DFT results

DFT-HSE06 gives a disordered solid solution of CdS0.257Se0.743 [F-43m, no. 216] a calculated electronic band gap Eg with SOC included of 1.55 eV and a calculated bowing constant of the band gap of 0.18 eV.

DFT-r2SCAN predicts that Zn3Al2S6 [R3, no. 146] has a zinc electric field gradient (Vzz) of -4.16 ×10²¹ V/m², a ηQ(Zn) of 0.46, a Zn quadrupolar coupling constant CQ (absolute value) of 12.3 MHz and a max. NQR freq. (Zn) of 3.54 MHz.

r²SCAN+rVV10 gives AgCmSe2 [P-42_1m, no. 113] an energy offset ΔE to the next same-spin valence band of 0.12 eV.

r²SCAN with HSE06 band edges predicts that F on S's site in Tb3CuSnS7 [P63] (site 6c at 0.12 0.26 0.58, in the growth that favours it most) has an E_f(q = +1, EF = E_VBM) of 0.29 eV and an E_f(q = -1, EF = E_VBM) of 4.29 eV.

DFT-r2SCAN gives Y2Pd2Si3 [Cmcm] an imaginary part of the interband dielectric function at 3 eV of 14 and an imaginary part of the interband dielectric function at 5 eV of 8.8.

r²SCAN+rVV10 gives WSTe [P-6m2, no. 187] (remark: doubtful: the gap is so narrow that the bands may be crossed or inverted) a calculated band-gap energy of 0.07 eV.

r²SCAN+rVV10 with HSE06 band edges predicts that As2Se3(010) contacted by Hf(10-11) (remark: this method failed a lab check: a barrier's change between two metals on one substrate) has an electron Schottky barrier of 1.22 eV and a hole Schottky barrier of 0.748 eV.

DFT-r2SCAN gives RbAsF6 [R-3, no. 148] a static εr of 4.6.

DFT-r2SCAN gives AgCrTiS4 [I2_12_12_1, no. 24] a second-order elastic constant C11 of 124 GPa, a second-order elastic constant C12 of 58.7 GPa, a second-order elastic constant C13 of 69.4 GPa, a second-order elastic constant C22 of 128 GPa, a second-order elastic constant C23 of 74.7 GPa and a second-order elastic constant C33 of 108 GPa.

DFT-HSE06 predicts that K3OsTa2O6(BO3)2 [Ima2, no. 46] has a calculated band-gap energy of 2.32 eV.

DFT-r2SCAN gives TaW [P2_1/m, no. 11] a second-order elastic constant C44 of 79.1 GPa, a second-order elastic constant C55 of 95.3 GPa, a second-order elastic constant C66 of 84.2 GPa, a second-order elastic constant C15 of -4.5 GPa, a second-order elastic constant C25 of 12.9 GPa and a second-order elastic constant C35 of 2.2 GPa.

r²SCAN+rVV10 predicts that Ba3Si2As4 [C2/c, no. 15] has a cell volume per atom of 30.2 Å3/atom. Experimentally, it has a volume of 30.00 Å³/atom (diffraction).